First-principles data

Crystal; Space group; Case; Theory; Remark; Result; experimental value
AlSiO₃; P3̄1m, #162; (101̄0) face; DFT (r2SCAN); -; surface ionization energy 6.1 eV; -
Ti₂ZnGe; P4/mmm, #123; -; DFT (PBEsol); -; lowest optical phonon at the zone centre (negative if imaginary) 159.5 cm⁻¹; -
La₄RhIn₁₂; Im3̄m, #229; -; DFT (r2SCAN); -; "electrons per atom (filled shells, La 5d) 2.4; band centre from the Fermi level (filled shells, La 5d) -2.07 eV; electrons per atom (filled shells, La 4f) 0.1; band centre from the Fermi level (filled shells, La 4f) -1.19 eV; electrons per atom (filled shells, Rh 4d) 8.5; band centre from the Fermi level (filled shells, Rh 4d) -2.23 eV"; -
La₂NiMnO₆; R32, #155; -; r2SCAN+U; -; "density 6.94 g/cm³; energy above competing phases 33 meV/atom"; -
Hf4GeC2P; P-6m2; -; DFT (r2SCAN); -; "elastic constant (C11) 321 GPa; elastic constant (C12) 85.8 GPa; elastic constant (C13) 110 GPa; elastic constant (C33) 333 GPa; elastic constant (C44) 133 GPa"; -
Ca₃Pd₄Zn₂; C2/m, #12; -; DFT (r2SCAN); -; "permittivity at 633 nm (ε1) -4.5; permittivity at 633 nm (ε2) 9.1"; -
YIn₃S₆; R3, #146; (0001) face; DFT (r2SCAN); -; surface energy 0.3 J/m²; -
C54 TiSi₂; -; -; BEEF-vdW; -; volume 14 Å³ per atom; volume 14.14 Å³/atom (diffraction)
ZrFeCo₄; F4̄3m, #216; aluminum on the iron site, 1-in-4 replacement; DFT (r2SCAN); -; substitution energy -0.7 eV; -
NbMoS₂Se₂; -; phosphorus on the sulfur site (next to 1 Mo and 2 Nb) in a sheet, 1-in-12 replacement; hybrid DFT (HSE06); doubtful; work function 5.7 eV; -
Ba2CrH7; C2/c; -; DFT (r2SCAN); -; "energy above hull 0.0 meV/atom; cohesive energy 2.88 eV/atom; density 3.82 g/cm³"; -
Cr₂Pd₉In; P4/mmm, #123; -; DFT (r2SCAN); -; bulk modulus 166 GPa; -